First-principles data

PbTiSbO6 [P-31c] was studied in HSE, where its calculated electronic band gap equals 0.00 eV. Ta2P4O15 [P21, #4] was studied in DD-r2SCANH with spin-orbit coupling, where its calculated electronic band gap equals 7.98 eV. InGa3Sb2As2 [Pmm2, #25] was studied in GGA-PBEsol, where its calculated electronic band gap equals 0.00 eV. Ga4Se3S [Pm] was studied in HSE06+D3, where its calculated electronic band gap equals 2.10 eV. Dy3BiO7 [Cmcm, #63] was studied in HSE (remark: 4f levels left out), where its calculated electronic band gap equals 2.74 eV. Within HSE, CrV3S6 [P1, #1] is found to have a calculated electronic band gap of 0.80 eV. As measured, Kr (Fm-3m) has a band gap of 11.6 eV (exciton series limit in absorption and reflection). Within r2SCAN+D3(BJ), krypton [P63/mmc, #194] is found to have a calculated electronic band gap of 8.04 eV. Within HSE, RbScSiSe4 [P21/m, #11] is found to have a calculated electronic band gap of 2.32 eV.